| compound | space group | case | functional | remark | result | lab value |
|---|---|---|---|---|---|---|
| Cr4AlCuSe8 | F-43m, cubic | T/K = 300 | r2SCAN meta-GGA | - | cubic forces at classical thermal displacements percent of harmonic 17; four phonon percent of heat carrying phonons scattering 5; tunnelling percent of conductivity 2 | - |
| Ca3Zn2Al4 | C2/m | - | r2SCAN meta-GGA | - | unscreened plasma energy of free electrons 3.42 eV; least unscreened plasma energy over polarisations 2.96 eV; lowest plasmon 12.69 eV; plasmonic quality −ε1/ε2 at 633 nm 0.41; sunlight absorbed by an opaque piece 40 %; daylight through a 10 nm film 25 % | - |
| Ba2LaInS5 | Cmc21 | - | r2SCAN+rVV10 shifted to the HSE06 gap | - | refractive index at long wavelengths 2.33; electronic permittivity 5.43; refractive index at 589 nm 2.47; birefringence at long wavelengths 0.040; birefringence at 589 nm 0.047; onset of direct absorption at 1 per μm 2.69 eV | - |
| wurtz-stannite MgCu2SiSe4 | - | P(Si) defect, at the defect's most favorable μ limit | r2SCAN with HSE06 band edges | - | formation energy with Fermi level in mid gap 2.00 eV | - |
| ZrPbSr2O6 | P2_1/c, monoclinic | T/K = 600 | r2SCAN meta-GGA | - | median free path (heat carriers) 19 nm; median speed (heat carriers) 2.9 km/s; median lifetime (heat carriers) 5.1 ps | - |
| AgAuCaSr | - | (110) slab, thickness ~8 Å, Hg replacing the outermost Ag atoms | rev-vdW-DF2 | - | work function 3.05 eV | - |
| Ca3Cs4H10 | I4/mmm, tetragonal | - | r2SCAN meta-GGA | - | energy above hull 4 meV/atom; cohesive energy 2.39 eV/atom; density 3.06 g/cm³ | - |
| NaCaBe2B2O6F | Cc, monoclinic | - | HSE06 hybrid DFT | - | calculated least direct gap 7.31 eV | - |
| Zn3Pt12V | P4/mmm, tetragonal | - | r2SCAN meta-GGA | - | mean Bader charge (V) 1.45 e; mean Bader charge (Pt) -0.32 e; mean Bader charge (Zn) 0.79 e | - |
| ZnPd2Sr6 | P-31m, trigonal | - | r2SCAN meta-GGA | - | plasma frequency 1.89 eV; rms Fermi velocity 3.79 ×10⁵ m/s; lowest plasma frequency 1.83 eV; highest plasma frequency 1.92 eV | - |
| Ba3YB9O18 | P63/m | electrons | r2SCAN + spin-orbit coupling | - | Seebeck coefficient at 600 K (doping 1e+18 per cm³) -499 μV/K; Seebeck coefficient at 600 K (doping 1e+19 per cm³) -303 μV/K; Seebeck coefficient at 600 K (doping 1e+20 per cm³) -123 μV/K; Seebeck coefficient at 600 K (doping 1e+21 per cm³) -13 μV/K | - |
| Ba3LaIrO6 | R-3c | - | r2SCAN + spin-orbit coupling | The holes are so heavy that they may hop rather than move in bands, which the calculation assumes | undoped Seebeck coefficient with scattering by density of states (900 K) -1005 μV/K | - |
| Pt4Ru3Fe | I4/mmm, tetragonal | - | r2SCAN meta-GGA | not the ground state | density of states within about 0.4 eV of the Fermi level 0.993 states/eV per atom; spin polarisation near the Fermi level 1.63 %; largest spin moment on one atom 3.481 μB | - |
| cubic Laves phase Mo2Zr(100) surface | - | top layer Zr, then 2 Mo | r2SCAN meta-GGA | - | work function 3.43 eV | - |
| Pd6BaAs4 | P-6m2, hexagonal | - | r2SCAN meta-GGA | - | absorption of a small sphere in water (400 to 700 nm) 22 μm²/μm³; absorption of a small sphere in water (700 to 1350 nm) 6.2 μm²/μm³ | - |
| Ga2MgSc3 | P4/mmm, tetragonal | - | r2SCAN meta-GGA | without LO-TO splitting | top optical phonon 273 cm⁻¹ | - |
| MgFeVP4O14 | P1, triclinic | - | r2SCAN+U | - | energy above hull 26 meV/atom; density 3.05 g/cm³ | - |
| ScY3S6 | R-3, rhombohedral | - | r2SCAN meta-GGA | - | vibrational free energy (50 K) 37 meV/atom; vibrational free energy (100 K) 35 meV/atom; vibrational free energy (200 K) 19 meV/atom; vibrational free energy (298 K) -7 meV/atom; vibrational free energy (600 K) -127 meV/atom; vibrational free energy (1000 K) -346 meV/atom | - |
| crystalline AgNi on amorphous HfO2 with 4.5 O/nm² between them | - | - | r2SCAN meta-GGA | a learned potential made the glass; this method failed its lab check | effective work function 5.267 eV | - |
| Hg2P2Se6 | C2/c | - | r2SCAN+rVV10 | - | energy above hull 0.0 meV/atom; cohesive energy 2.67 eV/atom; density 6.11 g/cm³; formation energy with spin-orbit coupling -0.190 eV/atom | density = 6.05 g/cm³ (monoclinic, directly measured, not X-ray) |
| MnGe | P213 | at 15 GPa | GGA-PBEsol | - | density of states within about 0.2 eV of the Fermi level 0.731 states/eV per atom; spin polarisation near the Fermi level -35.86 %; largest spin moment on one atom 1.027 μB | MnGe (B20 cubic, P213) at ambient pressure: ordered moment = 1.83 μB (for Mn, 10 K, neutron powder diffraction) |
| Ni2F5 | C2/m, monoclinic | - | r2SCAN+U | has imaginary modes | most imaginary phonon frequency -355 cm-1 | - |
| Cs3TeO3F3 | R3, rhombohedral | - | r2SCAN meta-GGA | doubtful | hole mass (harmonic mean over directions) 7.465 m_e | - |
| LaCaNaF6 | P3, trigonal | biaxially strained by -1% in the (0001) plane | r2SCAN meta-GGA | - | strain normal to the (0001) plane 0.821 % | - |
| In2La2BaSe7 | Pbam, orthorhombic | - | LAK | - | volume 29.5 Å³ per atom | - |
| elemental phosphorus (P) | Amm2, orthorhombic | biaxially strained by +2% in the (001) plane | mTASK | - | calculated band gap 1.77 eV | unstrained P (orthorhombic black phosphorus (A17), Cmce): band gap = 0.35 eV |
| rhombohedral C3S | - | - | r2SCAN meta-GGA | - | gap slope with pressure 20.7 meV/GPa; calculated gap slope with log volume -2.21 eV; calculated least direct gap slope with log volume -2.21 eV; hydrostatic bulk modulus 107 GPa | - |
| InZnPS | R3m, rhombohedral | V(P) defect | HSE06 hybrid DFT | further charges may be stable | transition level above valence band (+1/0) 0.98 eV; transition level below conduction band (+1/0) 0.72 eV; transition level above valence band (0/-1) 1.35 eV; transition level below conduction band (0/-1) 0.35 eV | - |
| AmSbO4 | P2_1/c, monoclinic | - | r2SCAN meta-GGA | - | energy above hull 0.0 meV/atom; cohesive energy 5.05 eV/atom; density 8.99 g/cm³; formation energy with spin-orbit coupling -2.361 eV/atom | - |
| CaBi2Cu2O4Te2 | I4/mmm | - | r2SCAN+rVV10 | - | field gradient Vzz (Ca) -1.67 ×10²¹ V/m²; field gradient's asymmetry (Ca) 0.00; quadrupole coupling size (Ca) 1.65 MHz; highest NQR line (Ca) 0.354 MHz; field gradient Vzz (Bi) -27.2 ×10²¹ V/m²; field gradient's asymmetry (Bi) 0.00 | - |
| Ba2LaInTe4 | P2/m | - | r2SCAN+rVV10 shifted to the HSE06 gap | - | refractive index at 589 nm (at 4° from a) 3.07; refractive index at 589 nm (along b) 3.18; refractive index at 589 nm (nearly perpendicular to the ab plane) 3.29 | - |
| IrY3B7 | Cmcm, orthorhombic | - | r2SCAN meta-GGA | - | volume 11.7 Å³ per atom | - |